monoclinic CaSb3O(PO4)3 in P2_1/m | hybrid DFT (HSE06) | theoretical smallest direct band-gap energy Eg,dir: 3.23 eV | theoretical band-gap energy (incl. SOC): 3.18 eV | theoretical minimum direct band gap with spin-orbit coupling: 3.18 eV
C2H2AgClN2S2 in P212121 | hybrid DFT (HSE06) | theoretical smallest direct band-gap energy Eg,dir: 3.78 eV | theoretical band-gap energy (incl. SOC): 3.49 eV
tetragonal Ba3ZrRuO7 in I4mm | hybrid DFT (HSE06) | theoretical smallest direct band-gap energy Eg,dir: 1.45 eV
orthorhombic IrPSe in Pbca | hybrid DFT (HSE06) | theoretical smallest direct band-gap energy Eg,dir: 2.40 eV | theoretical band-gap energy (incl. SOC): 2.31 eV | theoretical minimum direct band gap with spin-orbit coupling: 2.36 eV
PbDyBi3Si3O13 in P21 | hybrid DFT (HSE06) (remark: 4f levels left out) | theoretical smallest direct band-gap energy Eg,dir: 4.41 eV
cubic AcInF6 in Fm-3m | hybrid DFT (HSE06) | theoretical smallest direct band-gap energy Eg,dir: 8.12 eV | theoretical band-gap energy (incl. SOC): 7.47 eV | theoretical minimum direct band gap with spin-orbit coupling: 8.11 eV
C10H10CuN6O6 in P-1 | r2SCAN+rVV10 | theoretical smallest direct band-gap energy Eg,dir: 1.94 eV
A15 V3Sn | hybrid DFT (HSE06) | theoretical smallest direct band-gap energy Eg,dir: 0.36 eV
C7H14CdN2O11P2 in P-1 | hybrid DFT (HSE06) | theoretical smallest direct band-gap energy Eg,dir: 3.76 eV | theoretical band-gap energy (incl. SOC): 3.75 eV
orthorhombic EuH2 in Pnma | hybrid DFT (HSE06) | theoretical smallest direct band-gap energy Eg,dir: 1.83 eV [lab value: band gap = 1.85 eV (optical absorption)]
Ba4Sn3O10 in Cmce | DFT (r2SCAN) | theoretical smallest direct band-gap energy Eg,dir: 3.75 eV
Cs2ScInF6 in Fm-3m | DFT (r2SCAN) | theoretical smallest direct band-gap energy Eg,dir: 4.55 eV
AcBiOS2 in P4/nmm | hybrid DFT (HSE06) | theoretical smallest direct band-gap energy Eg,dir: 1.33 eV | theoretical band-gap energy (incl. SOC): 0.77 eV | theoretical minimum direct band gap with spin-orbit coupling: 0.77 eV
monoclinic LuZnF5 in C2/c | PBE0 | theoretical smallest direct band-gap energy Eg,dir: 8.53 eV | mass density: 4.15 g/cm³ | decomposition energy (negative if stable): 57 meV per atom
NaTl2MnCl6 in I4/m | hybrid DFT (HSE06) | theoretical smallest direct band-gap energy Eg,dir: 1.67 eV | theoretical band-gap energy (incl. SOC): 1.62 eV
orthorhombic K3PtO2 in Pnnm | hybrid DFT (HSE06) | theoretical smallest direct band-gap energy Eg,dir: 1.76 eV
hexagonal Cs2TeF6 in P6_3mc | hybrid DFT (HSE06) | theoretical smallest direct band-gap energy Eg,dir: 5.73 eV | theoretical band-gap energy (incl. SOC): 5.59 eV | theoretical minimum direct band gap with spin-orbit coupling: 5.61 eV
triclinic Cu3OF5 in P-1 | hybrid DFT (HSE06) | theoretical smallest direct band-gap energy Eg,dir: 0.07 eV
trigonal Ra3SrBi2O9 in P-3m1 | hybrid DFT (HSE06) | theoretical smallest direct band-gap energy Eg,dir: 1.32 eV | theoretical band-gap energy (incl. SOC): 1.25 eV | theoretical minimum direct band gap with spin-orbit coupling: 1.25 eV
RbCuInF6 in Imma | hybrid DFT (HSE06) | theoretical smallest direct band-gap energy Eg,dir: 4.54 eV
rhombohedral AuInO2 in R-3m | hybrid DFT (HSE06) | theoretical smallest direct band-gap energy Eg,dir: 2.47 eV
orthorhombic Cs2KAgO2 in Pnnm | hybrid DFT (HSE06) | theoretical smallest direct band-gap energy Eg,dir: 3.34 eV | theoretical band-gap energy (incl. SOC): 3.10 eV
monoclinic C14H18O4 in P2_1 | hybrid DFT (HSE06) | theoretical smallest direct band-gap energy Eg,dir: 4.37 eV | theoretical band-gap energy (incl. SOC): 4.37 eV
alpha-Na3PS4 | hybrid DFT (HSE06) | theoretical smallest direct band-gap energy Eg,dir: 3.44 eV [lab value: band gap = 4.05 eV (powder, UV-vis diffuse reflectance)]